First-principles data

HSE06 run on Rb₄CoO₄ [P1̄] finished: computed band gap = 3.29 eV
r2SCAN+rVV10 run on C₁₄H₉O₁₀S₂Yb [P1̄] finished: elastic constant (C45) = 12.2 GPa, elastic constant (C46) = -8.7 GPa, elastic constant (C56) = -10.0 GPa
r2SCAN+U run on BaTi₆O₁₁ [Cmc2₁] finished: distance to the next valence band of its spin = 0.02 eV
PBEsol run on 1T-titanium(IV) selenide finished: computed band gap = 0.00 eV [observed: band gap 0.08 eV (1T, normal state (1x1x1), 300 K, ARPES)]
r2SCAN run on TiCu2Au3 [P4/mmm] finished: plasma frequency = 5.86 eV, rms Fermi velocity = 6.62 ×10⁵ m/s, resistivity times mean free path = 10.1 ×10⁻¹⁶ Ω m², lowest plasma frequency = 5.03 eV, highest plasma frequency = 6.23 eV, resistivity times mean free path along best axis = 9.06 ×10⁻¹⁶ Ω m²
r2SCAN+U run on TlVW₂O₈ [P3̄m1] finished: field gradient Vzz (W) = 4.49 ×10²¹ V/m², field gradient's asymmetry (W) = 0.08
HSE06 run on Li₅CuS₃ [C2/c] finished: computed band gap = 3.48 eV
r2SCAN run on PdRhTe₃ [Cmc2₁] finished: interband ε2 (0.5 eV) = 46, interband ε2 (0.75 eV) = 32, interband ε2 (1 eV) = 29, interband ε2 (1.25 eV) = 26, interband ε2 (1.5 eV) = 20, interband ε2 (2 eV) = 18
r2SCAN run on CaY₂Ni₄In₂ [C2/m] finished: electrons per atom (filled shells, In 5p) = 2.7, band centre from the Fermi level (filled shells, In 5p) = -2.59 eV
r2SCAN+rVV10 with HSE06 band edges run on TiN(001) on La-ended La2SiO5(010) (X1 oxyorthosilicate structure) finished: electron barrier = 1.61 eV
B3LYP run on (NH₄)₆Sb₄(SO₄)₃F₁₂ [P3] (remark: it relaxed far from the starting structure) finished: computed least direct gap = 5.95 eV
r2SCAN run on SrCaFe2O4 [I4/mmm] finished: formation energy = -2.24 eV per atom
r2SCAN run on CsYCr₂O₈ [P3̄m1] finished: electron density of states mass = 3.1 m_e, effective density of conduction states at 300 K = 1.4e+20 per cm³, distance to the next conduction band = 0.00 eV, hole mass = 3.7 m_e, hole density of states mass = 5.5 m_e, effective density of valence states at 300 K = 3.3e+20 per cm³
r2SCAN run on Ca₂In₅Sn [Pbam] finished: plasma frequency = 6.31 eV, rms Fermi velocity = 9.45 ×10⁵ m/s, resistivity times mean free path = 12.4 ×10⁻¹⁶ Ω m², lowest plasma frequency = 6.13 eV, highest plasma frequency = 6.43 eV, resistivity times mean free path along best axis = 12.1 ×10⁻¹⁶ Ω m²
LDA run on Pb2(VO)3(SeO3)5 [Pnma] finished: formation energy = -1.60 eV per atom
r2SCAN+rVV10 run on KCdAs [P4/nmm] finished: electrons per atom (filled shells, As 4p) = 4.7, band centre from the valence band top (filled shells, As 4p) = -1.96 eV
HSE06 run on La2SbTe [R-3m] finished: lowest optical phonon at the zone centre (negative if imaginary) = 95.95 cm⁻¹
r2SCAN run on MgTi2MnRh2Al2 [P-4m2] finished: volume = 14.8 Å³ per atom
r2SCAN+rVV10 run on Ta₂MnPd₉ [P4/mmm] finished: density of states within about 0.4 eV of the Fermi level = 0.476 states/eV per atom, spin polarisation near the Fermi level = 5.91 %, largest spin moment on one atom = 4.422 μB
r2SCAN run on CuHg₂BSe₄ [I4̄] (remark: without scattering by electrons) finished: lattice thermal conductivity along a at 300 K by the Boltzmann equation in r2SCAN = 0.73 W/(m K), lattice thermal conductivity along b at 300 K by the Boltzmann equation in r2SCAN = 0.73 W/(m K), lattice thermal conductivity along c at 300 K by the Boltzmann equation in r2SCAN = 0.62 W/(m K), mean lattice thermal conductivity with one isotope of each element at 300 K by the Boltzmann equation in r2SCAN = 0.71 W/(m K), lattice thermal conductivity in its best direction at 300 K by the Boltzmann equation in r2SCAN = 0.73 W/(m K)
r2SCAN run on zinc aluminum selenide [Fd3̄m] finished: bulk over shear modulus = 1.93, longitudinal sound speed = 5.13 km/s, transverse sound speed = 2.84 km/s, mean sound speed = 3.16 km/s, Debye temperature = 340 K, minimum lattice thermal conductivity = 0.78 W/(m K)
r2SCAN run on Ni₃Cu [P6̄m2] finished: states at the Fermi level per eV per atom of its element (Ni 3d) = 0.97, states at the Fermi level per eV per atom of its element (Cu 3d) = 0.14
r2SCAN run on Sr₄Zr₃O₁₀ [I4/mmm] finished: gap slope with pressure = 12.8 meV/GPa, computed gap slope with log volume = -1.87 eV, computed least direct gap slope with log volume = -0.55 eV, hydrostatic bulk modulus = 147 GPa
r2SCAN run on AgGaSiO₅ [Pc] finished: formation energy = -1.76 eV per atom
PBEsol run on Ba₄Si₂SeS₇ [P1] (remark: doubtful) finished: hole mass (harmonic mean over directions) = 0.588 m_e
r2SCAN+rVV10 run on C₈H₂I₃NO₄Pb [P3₁] finished: electrons per atom (filled shells, I 5p) = 4.9, band centre from the valence band top (filled shells, I 5p) = -2.33 eV
r2SCAN run on pyrite-type palladium dinitride [Pa3̄] finished: field gradient Vzz (N) = -2.07 ×10²¹ V/m², field gradient's asymmetry (N) = 0.00, quadrupole coupling size (N) = 1.03 MHz, highest NQR line (N) = 0.769 MHz
r2SCAN with HSE06 band edges run on zinc monosulfide [P3m1], point defect P_S, site 1a at 0 0 0.09 finished: unpaired electrons (charge +1) = 0.00, unpaired electrons (charge 0) = 1, unpaired electrons (charge -1) = 0.00
r2SCAN run on AlGeO₃ [P3̄1m], at 300 K finished: lattice thermal conductivity (a) = 50 W/(m K), lattice thermal conductivity (b) = 50 W/(m K), lattice thermal conductivity (c) = 33 W/(m K)
r2SCAN run on ScTeS [Cmcm] finished: plasma energy = 3.6 eV, root mean square Fermi speed = 0.71 ×10⁶ m/s, coupling weighted logarithmic mean phonon energy = 15 meV, coupling weighted root mean square phonon energy = 20 meV, lambda times mean square phonon energy = 130 meV², phonon energy below which half of lambda lies = 15 meV
r2SCAN run on dineptunium pentoxide [C2/c] finished: elastic constant (C46) = -17.9 GPa
HISS+SOC run on MgSc₂Zn [Cmmm] finished: density of states within about 0.4 eV of the Fermi level = 0.585 states/eV per atom